{"compound": "RuCu2", "space_group": "I4/mmm, no. 139", "method": "GGA-PBEsol", "volume per atom [Å³/atom]": 12.1}
{"compound": "boron nitride (BN)", "space_group": "Fmm2, no. 42", "method": "LDA", "volume per atom [Å³/atom]": 8.7, "experiment": "BN (F-43m): volume 5.91 Å³/atom (diffraction)"}
{"compound": "Mn3Ni4Al", "space_group": "Im-3m, no. 229", "method": "r²SCAN", "volume per atom [Å³/atom]": 12.3}
{"compound": "ZrSiC2", "space_group": "R3m, no. 160", "system": "+0.75% uniaxial strain along [0001]", "method": "GGA-PBEsol", "volume per atom [Å³/atom]": 13.2}
{"compound": "FeIBrF", "space_group": "P42mc, no. 105", "method": "r2SCAN+rVV10", "volume per atom [Å³/atom]": 24.5}
{"compound": "LaBiO3", "space_group": "P3m1, no. 156", "method": "r²SCAN", "volume per atom [Å³/atom]": 16.2}
{"compound": "TiSb2O5", "space_group": "C2/c, no. 15", "method": "r²SCAN", "volume per atom [Å³/atom]": 14.8}
{"compound": "PbGe2F10", "space_group": "P-1, no. 2", "method": "r²SCAN", "volume per atom [Å³/atom]": 12.9}
{"compound": "Li2PbMoO6", "space_group": "R3, no. 146", "method": "r2SCAN+rVV10", "volume per atom [Å³/atom]": 10.8}
{"compound": "Na2CdS2", "space_group": "Ibam, no. 72", "method": "r²SCAN", "volume per atom [Å³/atom]": 23.6}
{"compound": "InGaN2", "space_group": "P3m1, no. 156", "system": "+1.2% biaxial strain in the (0001) plane", "method": "MACE-MPA-0 (machine-learned potential)", "volume per atom [Å³/atom]": 14.1}
{"compound": "In3GaS4", "space_group": "P1, no. 1", "method": "GGA-PBE", "volume per atom [Å³/atom]": 26.8}
{"compound": "Rb2CuInBr6", "space_group": "P21, no. 4", "method": "HSEsol", "volume per atom [Å³/atom]": 32.4}
{"compound": "BaMo3Te3", "space_group": "P63/m, no. 176", "method": "r2SCAN+rVV10", "volume per atom [Å³/atom]": 25.9}
{"compound": "Pd3PbH", "space_group": "Pm-3m, no. 221", "method": "r2SCAN+rVV10", "volume per atom [Å³/atom]": 13.8}
{"compound": "BeSO4", "space_group": "I-4", "method": "GGA-PBEsol", "volume per atom [Å³/atom]": 11.9, "experiment": "volume 11.59 Å³/atom (diffraction)"}
{"compound": "B2 RuGa", "space_group": "Pm-3m, no. 221", "system": "-1% biaxial strain in the (110) plane", "method": "PET-MAD-S 1.6 (machine-learned potential)", "volume per atom [Å³/atom]": 13.3, "experiment": "unstrained RuGa (Pm-3m): volume 13.64 Å³/atom (diffraction)"}
{"compound": "ZnBe4O5", "space_group": "P21, no. 4", "method": "HSE", "volume per atom [Å³/atom]": 7.7}
{"compound": "ErNiB2", "space_group": "Pnma, no. 62", "method": "GGA-PBE", "volume per atom [Å³/atom]": 11.5}
{"compound": "rock-salt ZnO", "space_group": "Fm-3m", "method": "PBE+U", "volume per atom [Å³/atom]": 10.2, "experiment": "ZnO (P63mc): volume 11.80 Å³/atom (diffraction)"}
{"compound": "BaPtTe2", "space_group": "Cmcm, no. 63", "method": "optB86b-vdW", "volume per atom [Å³/atom]": 33.0}
{"compound": "KTiCuAs2", "space_group": "I-4m2, no. 119", "method": "r2SCAN+rVV10", "volume per atom [Å³/atom]": 22.4}
{"compound": "ZrTcAs", "space_group": "P-62m, no. 189", "method": "r²SCAN", "volume per atom [Å³/atom]": 16.6}
{"compound": "NiRhZnGa", "space_group": "F-43m", "method": "r²SCAN", "volume per atom [Å³/atom]": 12.6}
{"compound": "HgBC4N4", "space_group": "R-3, no. 148", "method": "r²SCAN", "volume per atom [Å³/atom]": 33.0, "experiment": "HgBC4N4 (Pbcm): volume 17.37 Å³/atom (diffraction)"}
{"compound": "MnFeGe", "space_group": "P4/nmm, no. 129", "method": "r²SCAN", "volume per atom [Å³/atom]": 13.5}
{"compound": "Li5Mn3F12", "space_group": "P1, no. 1", "method": "r2SCAN+U", "volume per atom [Å³/atom]": 11.0}
{"compound": "Pb3SnS4", "space_group": "R3m, no. 160", "method": "r²SCAN", "volume per atom [Å³/atom]": 26.6}
{"compound": "Ti2SnB", "space_group": "R3m, no. 160", "method": "r²SCAN", "volume per atom [Å³/atom]": 15.2}
{"compound": "BaSrSn", "space_group": "P4/nmm, no. 129", "method": "r²SCAN", "volume per atom [Å³/atom]": 42.7}
{"compound": "CsCuO", "space_group": "Cmcm", "method": "r2SCAN+rVV10", "volume per atom [Å³/atom]": 24.8, "experiment": "volume 25.60 Å³/atom (diffraction)"}
{"compound": "Ti6AlInC2", "space_group": "Fm-3m, no. 225", "method": "PET-MAD-S 1.6 (machine-learned potential)", "volume per atom [Å³/atom]": 14.8}